PBEsol gives Sn2PbSiO8 in Cmm2 a bulk modulus of 195 GPa.
PBEsol predicts that PdCd4Au2 in P-4m2, No. 115 has an energy of formation of -0.14 eV/atom.
PBEsol predicts that Cu2Sb-type MnAlGe has a phonon-limited resistivity at 300 K of 43.0 μΩ cm. Measurements on MnAlGe (P4/nmm) find a resistivity of 148 μΩ cm (in the basal plane, 300 K, four-probe).
r²SCAN gives CoZnGe in P42/mmc, No. 131 a colour CIELAB (L*) of 65, a colour CIELAB (a*) of -1, a colour CIELAB (b*) of -5 and a colour CIELAB (C*) of 6.
PBEsol predicts that the (111) surface of NbP2 in C2/m has a work function of 4.70 eV.
r2SCAN with HSE06 band edges predicts that antisite F on the O sublattice (F_O) in BaZn(CO3)F2 in P63/m, No. 176 (remark: further charges may be stable) has a transition level above valence band (+1/-1) of 4.11 eV and a transition level below conduction band (+1/-1) of 3.04 eV.
r2SCAN+rVV10 gives Pt2SbTe in R3m, No. 160 an exfoliation energy of 52.5 meV/Å², an exfoliation energy of 178 meV/atom, a layer states at Fermi level of 0.44 per eV per atom, a layer step in vacuum level of 0.18 eV and a layer thickness between outermost nuclei of 3.88 Å.
r2SCAN with HSE06 band edges gives substitutional Li on the Cd site (Li_Cd) in CdZn3S4 in P-43m, No. 215 (in the growth environment that most promotes this defect) (remark: further charges may be stable) a formation energy with Fermi level in mid gap of -0.06 eV.
r²SCAN predicts that Cs3PuO4(OH)2·H2O in P21/c, No. 14 has a nearest neighbours (O–H) of 0.97 Å, a nearest neighbours (Pu–O) of 1.87 Å and a nearest neighbours (Cs–O) of 3.01 Å.
r²SCAN predicts that ZnMnScS4 in Imma (at 300 K) has a frequency below which heat is carried (50%) of 47 cm-1 and a frequency below which heat is carried (90%) of 136 cm-1.
MACE-MPA-0 (machine-learned potential) predicts that Y2Ti2SiGe in Imma, No. 74 has a bulk modulus of 84 GPa.
HSE06 with spin–orbit coupling predicts that electron transport in anorpiment (As2S3) in P-1, No. 2 has a Seebeck coefficient at 600 K (doping 1e+18 per cm³) of -655 μV/K, a Seebeck coefficient at 600 K (doping 1e+19 per cm³) of -456 μV/K, a Seebeck coefficient at 600 K (doping 1e+20 per cm³) of -262 μV/K and a Seebeck coefficient at 600 K (doping 1e+21 per cm³) of -85 μV/K.
r2SCAN with HSE06 band edges gives As on S's site in IrSbS in Pbca (in the growth that favours it most) a formation energy with Fermi level in mid gap of 0.58 eV.
GW (G0W0 from r2SCAN) gives KAlSe2 in I-42d, No. 122 (external pressure of 2 GPa) a computed band gap of 4.54 eV.
r²SCAN predicts that Sr2Ni3CuGe4 in P-4m2 has a nearest neighbours (Ni–Ge) of 2.42 Å, a nearest neighbours (Cu–Ge) of 2.44 Å and a nearest neighbours (Sr–Ge) of 3.22 Å.
r2SCAN+U shifted to the HSE06 gap gives Ca4NiO6 in R-3c, No. 167 a refractive index at long wavelengths of 2.19, an electronic permittivity of 4.82, a refractive index at 589 nm of 2.36, a birefringence at long wavelengths of 0.026, a birefringence at 589 nm of 0.039 and a Abbe number of 7.4.